DFT results

- HoNi2Ge2 (space group I4/mmm, No. 139), compare: elements: RPBE (remark: 4f levels left out) volume V from the Hammer–Hansen–Nørskov functional (RPBE) 16.58 Å3/atom, RPBE enthalpy of formation ΔHf at 0 K -0.649 eV/atom
- CsCl-type CaPd (space group Pm-3m), compare: elements: RPBE volume V from the Hammer–Hansen–Nørskov functional (RPBE) 23.21 Å3/atom, RPBE enthalpy of formation ΔHf at 0 K -0.651 eV/atom
- CaCu2S2 (space group I4_1/amd, No. 141), compare: structure: RPBE volume V from the Hammer–Hansen–Nørskov functional (RPBE) 21.25 Å3/atom, RPBE enthalpy of formation ΔHf at 0 K -0.876 eV/atom
- Bi3ThO4F5 (space group P2_1/m, No. 11), compare: mixture: RPBE volume V from the Hammer–Hansen–Nørskov functional (RPBE) 17.17 Å3/atom, RPBE enthalpy of formation ΔHf at 0 K -2.336 eV/atom
- SrCoSi3 (space group I4mm, No. 107), compare: mixture: RPBE volume V from the Hammer–Hansen–Nørskov functional (RPBE) 17.43 Å3/atom, RPBE enthalpy of formation ΔHf at 0 K -0.353 eV/atom
- cubic Laves phase YCo2 (space group Fd-3m, No. 227), compare: mixture: RPBE volume V from the Hammer–Hansen–Nørskov functional (RPBE) 15.94 Å3/atom, RPBE enthalpy of formation ΔHf at 0 K -0.169 eV/atom, maximum local magnetic moment (RPBE) 1.26 Bohr magnetons; vs measured: volume = 15.65 Å³/atom (diffraction)
- Cu2Ni(CN)3 (space group Cmc21), compare: elements: RPBE volume V from the Hammer–Hansen–Nørskov functional (RPBE) 12.67 Å3/atom, RPBE enthalpy of formation ΔHf at 0 K 0.545 eV/atom, maximum local magnetic moment (RPBE) 0.81 Bohr magnetons
- LaOsI (space group P-3m1, No. 164), compare: mixture: RPBE volume V from the Hammer–Hansen–Nørskov functional (RPBE) 37.91 Å3/atom, RPBE enthalpy of formation ΔHf at 0 K -0.819 eV/atom